Nd3Si2S8Br (C2/c) was studied in r2SCAN shifted to the HSE06 gap (remark: 4f levels left out), where its photon energy at which the direct absorption coefficient reaches 1 μm⁻¹ equals 3.89 eV, its calculated absorption onset energy minus bandgap equals 0.23 eV, its photon energy at which the direct absorption coefficient reaches 10 μm⁻¹ equals 4.21 eV, its α at 589 nm (direct transitions only) equals 0.00 per μm and its limiting efficiency of a 0.5-micrometre-thick solar cell based on the direct absorption spectrum equals 0.2 %.

Within DFT (r2SCAN), LiSmO2 (P21/c) (at 300 K) is found to have a lattice thermal conductivity κ_L in the a direction of 3.0 W/mK, a b-direction phonon thermal conductivity k_ph of 2.4 W/mK and a lattice thermal conductivity κ_l in the c direction of 2.4 W/mK.

Zn3BeTe4 (P-43m, cubic) was studied in r2SCAN and r2SCAN+rVV10 (remark: signs depend on the cell's orientation), where its electronic contribution to the Pockels coefficient r41 equals -2.43 pm/V.

Within r2SCAN+rVV10, Ag6AuTe4 (Cm, monoclinic) is found to have a calculated band gap E_g of 0.00 eV.

K2PaF6 (P42/mnm) was studied in DFT (r2SCAN), where its V/N equals 21.2 Å³ per atom.

Within TM, a Ni_i[0] center in Hf6NiSe2 (P31m, trigonal) (pure-element reservoirs, 27-atom supercell) (remark: doubtful: it includes the strain energy of another functional's geometry) is found to have a formation energy of 1.10 eV.

Within r2SCAN+rVV10, PaSnCl6 (R-3, rhombohedral) is found to have a m_e* in the ab plane of 3.4 m0 and an electron mass parallel to the c-axis of 2.7 m0.

Ti2CoCu (I4/mmm, tetragonal) was studied in DFT (r2SCAN) (remark: doubtful), where its Hill-averaged shear modulus G_H equals 60.22 GPa, its Young's modulus (Voigt–Reuss–Hill average) equals 157.4 GPa, its elastic constant C11 equals 189.0 GPa, its elastic constant C12 equals 100.7 GPa, its elastic constant C13 equals 119.6 GPa and its elastic constant C33 equals 167.1 GPa.

Within DFT (r2SCAN), Ni4PdPt (Pmmm, orthorhombic) is found to have a 400–700 nm absorption cross section per volume of a sphere in water in the small-particle limit of 14 μm²/μm³ and a 700–1350 nm absorption cross section per volume of a sphere in water in the small-particle limit of 3.1 μm²/μm³.

Within DFT (r2SCAN), Ca3Zn4Al2 (C2/m, monoclinic) is found to have an interband ε_2 at 3 eV of 6.2 and an interband ε_2 at 5 eV of 4.6.

Within r2SCAN+rVV10, with independent particles, Cd3Se4 (C222) is found to have a k_film(193 nm) of 1.65 and a thin-film refractive index (n) at λ = 193 nm of 2.07.

Within r2SCAN+rVV10, amorphous Sb27As17Ge12Se44 (remark: a learned potential made the glass) is found to have a high-frequency dielectric constant of 11.3 and a static dielectric constant of 21.2.

Within r2SCAN+rVV10, MgIrB (P6_222, hexagonal) is found to have a crystal elongation from the Wulff construction of 1.07, a flatness of the equilibrium crystal habit of 1, a largest {hkl} Wulff area fraction of 33 %, a Wulff-averaged surface energy of 1.99 J m-2, an E_f of a 5 nm nanoparticle of -0.282 eV atom⁻¹ and a Wulff crystal sphericity of 0.97.

CaMg14Al (Amm2, orthorhombic) was studied in DFT (r2SCAN), where its product of resistivity and electron mean free path along the least favourable axis equals 18.9 ×10⁻¹⁶ Ω m².

A (10-10) slab of Rb2LiRuH6 (P-3m1, trigonal) was studied in DFT (r2SCAN), where its surface energy per unit area equals 0.21 J m-2.

Fd-3m Si(110) on I41/amd SrCu2O2(100) was studied in r2SCAN+rVV10, where its work of separation per unit area equals 1.45 J m-2, its minimum distance across the interface d_min equals 1.70 Å and its interface dipole Δ equals 1.88 eV.

CaRhZn2Ga (Imm2, orthorhombic) was studied in DFT (r2SCAN), where its minimum Rh–Ga interatomic distance equals 2.48 Å, its minimum Zn–Zn interatomic distance equals 2.50 Å and its minimum Ca–Zn interatomic distance equals 3.10 Å.

NbP2S6 (P1, triclinic) was studied in r2SCAN+rVV10, where its hole mass 22° off [10−1] equals 3.2 m0, its hole effective mass m_h* at 10° from [010] equals 5.4 m0 and its hole mass 12° off [1−11] equals 8.7 m0.

trigonal lithium hexafluorozirconate (10-10) covered by tetragonal silver pertechnetate (101) was studied in r2SCAN+rVV10 with HSE06 band edges, where its E_v(film) - E_v(substrate) equals 3.41 eV and its E_c(film) - E_c(substrate) equals -3.06 eV.

CaBiAsO6 (P312) (+1% biaxial strain in the (11-20) plane) was studied in DFT (r2SCAN), where its strain energy equals 1.348 meV atom⁻¹ and its average in-plane normal stress (+ tensile, − compressive) equals 1.628 GPa.

Within DFT (r2SCAN), NaScP2S6 (Fdd2) is found to have a formation energy per atom of -1.02 eV atom⁻¹.

In experiments on RuB2 (Pmmn), the volume is 8.97 Å³/atom (diffraction). ReB2-type RuB2 (P63/mmc) was studied in DFT (r2SCAN), where its V/N equals 8.9 Å³ per atom.

Within DFT (r2SCAN), Sr2CaRh2 (Immm, orthorhombic) is found to have a compression modulus of 42 GPa.

Within DFT (r2SCAN), Sc2Te2Se (Immm, orthorhombic) is found to have a V/N of 28.2 Å³ per atom.

Within r2SCAN+rVV10 and r2SCAN, CsNdCdTe3 (Cmcm, orthorhombic) is found to have a mean LO phonon frequency ω_LO of 17 meV.

Within PET-OMat-S (machine-learned potential), LuSeH (P-6m2, hexagonal) is found to have a V/N of 15.6 Å³ per atom.

Within PET-OMat-S (machine-learned potential), HfVO4 (P-42_1m, tetragonal) (remark: without LO-TO splitting) is found to have a maximum zone-center phonon frequency (no LO-TO splitting) of 776 1/cm.

Within r2SCAN with HSE06 band edges, a V_O center in Sr4Hf3SnO12 (P-1, triclinic) (Wyckoff position 2i (0.43, 0.51, 0.75), at the chemical potential limit that most favours the defect) (remark: further charges may be stable) is found to have a defect formation energy at mid-gap of 1.85 eV.

ZrMnFe (Amm2, orthorhombic) was studied in PBEsol+DMFT at 600 K with a fixed double counting, paramagnetic, where its paramagnetic DMFT band gap equals 0.0 eV, its m*/m_DFT from DMFT equals 2.65, its electronic specific heat coefficient γ per formula unit from dynamical mean-field theory equals 43.4 mJ/(mol K²), its largest DMFT instantaneous local moment m_inst along the spin quantisation axis equals 2.72 μ_B and its largest long-time local moment (z component, paramagnetic DMFT) equals 1.93 μ_B.

C12H8Br2CuN2O5 (P-1, triclinic) was studied in r2SCAN+rVV10 shifted to the HSE06 gap, where its photon energy at which the direct absorption coefficient reaches 1 μm⁻¹ equals 3.86 eV, its calculated absorption onset energy minus bandgap equals 0.02 eV, its photon energy at which the direct absorption coefficient reaches 10 μm⁻¹ equals 5.47 eV, its α at 589 nm (direct transitions only) equals 0.00 per μm and its limiting efficiency of a 0.5-micrometre-thick solar cell based on the direct absorption spectrum equals 0.1 %.

Nb6VMo5 (Immm) was studied in DFT (r2SCAN), where its bare plasma frequency ω_pl equals 4.96 eV, its RMS Fermi velocity equals 4.97 ×10⁵ m/s, its product of resistivity and mean free path equals 10.8 ×10⁻¹⁶ Ω m², its lowest plasma frequency ω_p equals 4.60 eV, its ħω_p (max) equals 5.35 eV and its figure of merit ρλ along the optimal transport axis equals 9.40 ×10⁻¹⁶ Ω m².

Within hybrid DFT (HSE06), Cs3UNp2Se6 (C2/m, monoclinic) is found to have a calculated direct band gap of 0.98 eV.